Simulation summary

[DFT (r2SCAN)] MgPd2Ga5 [Immm]: Pd 4d contribution to N(E_F) in states per eV per Pd atom = 0.17, Ga 4s contribution to N(E_F) in states per eV per Ga atom = 0.088, Ga 4p contribution to N(E_F) in states per eV per Ga atom = 0.27
[DFT (r2SCAN)] HfZr2SiO8 [Immm]: D_calc = 6.265 g cm⁻³, avg. NN distance r_NN = 1.913 Å, cell length a = 6.221 Å, b-axis lattice constant = 6.618 Å, lattice constant c = 6.657 Å, average of the 6 shortest interatomic distances from the Zr site = 2.090 Å
[DFT (r2SCAN)] CsCuBr3 [P6_3/mmc]: D_calc = 4.705 g cm⁻³, avg. NN distance r_NN = 2.827 Å, cell length a = 7.522 Å, lattice constant c = 6.282 Å, average of the 6 shortest interatomic distances from the Cu site = 2.593 Å
[DFT (r2SCAN)] Ba2RhPt3Sb4 [P-4m2]: CIELAB lightness = 72, a* = -2, b* (CIELAB color) = 8, CIELAB chroma C* = 8
[r2SCAN+rVV10] Fd-3m Ti2C(111) on C2/c CaAl4O7(100): closest atomic contact across the interface = 1.89 Å, interface dipole potential = 2.85 eV
[DFT (r2SCAN)] Gd4BiSbO4 [Pmmn], 2:2 superlattice: ΔH_f = -2.87 eV/atom
[r2SCAN+rVV10] La3SnO [Cmmm]: plasma energy ħω_p = 2.87 eV, Fermi velocity v_F (rms) = 3.40 ×10⁵ m/s, ρ·λ = 22.0 ×10⁻¹⁶ Ω m², lowest Drude plasma frequency = 2.43 eV, largest principal value of ω_p = 3.23 eV, electrical resistivity times electron mean free path (ρ·λ) for transport along the best axis = 17.8 ×10⁻¹⁶ Ω m²
[r2SCAN+rVV10 with HSE06 band edges] ordered BaSe0.5S0.5 [R-3m], N atom occupying a S lattice site, growth conditions giving the lowest defect formation energy: defect formation energy ΔH_D,q (q = +2, E_F = E_V) = 0.00 eV, defect formation energy ΔH_D,q (q = 0, E_F = E_V) = 1.66 eV, defect formation energy ΔH_D,q (q = -1, E_F = E_V) = 3.48 eV
[DFT (r2SCAN)] Ca15OsO16 [Im-3m]: ΔH_f = -2.99 eV/atom
[DFT (r2SCAN)] Ba2La4Nb2O13 [P-1]: net spin moment = 0.00 μ_B/atom
[r2SCAN+SOC] ScB2C2 [Pbam] (remark: The undoped crystal's own electrons and holes change the coefficient by 10 μV/K or more up to 10²¹ per cm³ at 300 K, up to 10²¹ at 600 K and up to 10²¹ at 900 K, and the second set's often at heavier doping and lower temperature too. Those values, of which some even have their sign reversed, hang on the overlap, and on giving electrons and holes the same relaxation time. r2SCAN can close a real gap): intrinsic electrical conductivity divided by the relaxation time at 300 K = 390 ×10¹⁸ per Ω m s, intrinsic electrical conductivity divided by the relaxation time at 600 K = 390 ×10¹⁸ per Ω m s, intrinsic electrical conductivity divided by the relaxation time at 900 K = 390 ×10¹⁸ per Ω m s
[DFT (r2SCAN)] MgPd6Ga [Cmmm]: Pd 4d contribution to N(E_F) in states per eV per Pd atom = 0.56, Ga 4s contribution to N(E_F) in states per eV per Ga atom = 0.17, Ga 4p contribution to N(E_F) in states per eV per Ga atom = 0.21
[DFT (r2SCAN)] melt-quenched amorphous Fe–B–P (66 at.% Fe, 12 at.% B and 22 at.% P) (remark: a learned potential made the glass): material density = 6.78 g cm⁻³
[DFT (r2SCAN)] Co3GaAl2 [P4/mmm]: ε_2 at 633 nm = 21
[DFT (r2SCAN)] Ti3Sn7O20 [Cmmm]: lattice contribution to the thermal conductivity along a at 300 K (Boltzmann transport, r2SCAN functional) = 15.37 W/mK, κ_ph(300 K) parallel to b from the Peierls–Boltzmann equation at the r²SCAN level = 14.57 W/mK, lattice thermal conductivity along the c axis at 300 K (BTE, r2SCAN) = 18.60 W/mK, cutoff MFP giving half of the total lattice thermal conductivity at 300 K by the BTE with the r2SCAN meta-GGA = 58.1 nm, isotope-pure κ_ph at T = 300 K, averaged over directions (BTE, r2SCAN) = 16.55 W/mK, relative weight of four-phonon processes in the scattering of heat-conducting phonons at 300 K (r2SCAN Boltzmann transport) = 4.1 %
[r2SCAN+rVV10] MgAl2S4 [R-3m], at T = 300 K: a-axis phonon thermal conductivity κ_ph = 25 W/mK, κ_L along b = 25 W/mK, lattice thermal conductivity κ_l in the c direction = 3.9 W/mK
[DFT (r2SCAN)] CoFe2Se4 [C2/m]: G = 16.8 GPa, Young modulus = 42.5 GPa, Poisson's ratio σ = 0.26, D_calc = 5.87 g cm⁻³, bulk modulus = 20.0 GPa, universal anisotropy index A^U = 7.1
[DFT (r2SCAN)] Mg3Pd2CuIn3 [P-62m]: Pd 4d contribution to N(E_F) in states per eV per Pd atom = 0.16, Cu 3d contribution to N(E_F) in states per eV per Cu atom = 0.077, In 5s contribution to N(E_F) in states per eV per In atom = 0.091, In 5p contribution to N(E_F) in states per eV per In atom = 0.49
[r2SCAN+rVV10] C14H13PS [P2_1]: b-axis hole mass m_h,b = 6.3 m₀, hole effective mass m_h* at 7° from [100] = 16 m₀
[DFT (r2SCAN)] La3Cu2Ga7 [R-3m]: Ga 4s orbital occupancy per atom = 1.1, occupied Ga 4s band center relative to the Fermi level = -6.35 eV, Ga 4p orbital occupancy per atom = 2.1, occupied Ga 4p band center relative to the Fermi level = -3.09 eV
[DFT (r2SCAN)] Sr2ScPd4Ge3 [P-4m2]: cell volume per atom = 20.3 A^3/atom
[rev-vdW-DF2] orthorhombic GeS [Pnma]: cell volume per atom = 20.6 A^3/atom [lab value: volume = 20.48 Å³/atom (diffraction)]
[DFT (r2SCAN)] Mg4Pd15Te [P4/mmm]: Pd 4d contribution to N(E_F) in states per eV per Pd atom = 0.88, Te 5s contribution to N(E_F) in states per eV per Te atom = 0.021, Te 5p contribution to N(E_F) in states per eV per Te atom = 0.63
[DFT (r2SCAN)] Sc4BCl6 [Pbam], at T = 600 K: v_median of heat carriers along the axis of smallest κ = 1.6 km s⁻¹, median phonon scattering time for heat-carrying modes in the direction of poorest heat conduction = 9.5 ps